In the gas phase, Li has an ionization energy of 5.39 eV as a free atom.

The ionization energy of the Be atom is 9.32 eV.

B's ionization energy is 8.30 eV.

Tables give the ionization energy of C as 11.26 eV.

For N, the ionization energy is 14.53 eV.

The ionization energy of O is 13.62 eV.

F has an ionization energy of 17.42 eV.

Tables give the ionization energy of Ne as 21.56 eV.

The ionization energy of Na is 5.14 eV.

Mg's ionization energy is 7.65 eV.